Simulation summary

DFT-r2SCAN run on TbMgCo4 (No. 216) finished: energy above the convex hull = 24 meV/atom, DOS(EF) = 1.08 per eV per atom, bare electronic specific heat coefficient γ = 15.18 mJ/(mol K²), density = 8.06 g/cm³, net non-4f magnetic moment = 5.57 μB per formula unit
DFT-r2SCAN run on Sr2Pd4In5 (No. 69) finished: energy above the convex hull = 100 meV/atom, cohesive energy per atom = 3.49 eV/atom, DOS(EF) = 0.52 per eV per atom, bare electronic specific heat coefficient γ = 13.5 mJ/(mol K²), density = 7.51 g/cm³
DFT-r2SCAN run on Fe3RuAl4 (P4/mmm) finished: energy above the convex hull = 101 meV/atom, cohesive energy per atom = 4.67 eV/atom, DOS(EF) = 0.41 per eV per atom, bare electronic specific heat coefficient γ = 7.76 mJ/(mol K²), density = 6.15 g/cm³
DFT-r2SCAN run on Mn3Si (No. 223) finished: energy above the convex hull = 111 meV/atom, cohesive energy per atom = 3.76 eV/atom, DOS(EF) = 0.64 per eV per atom, bare electronic specific heat coefficient γ = 6.08 mJ/(mol K²), density = 6.29 g/cm³ [expt.: Mn3Si (Fm-3m): Sommerfeld coefficient = 68.8 mJ/(mol K²) (roughly, at low temperatures, from the heat capacity, on a polycrystal); Mn3Si (cubic, Fm-3m): density = 6.6 g/cm³]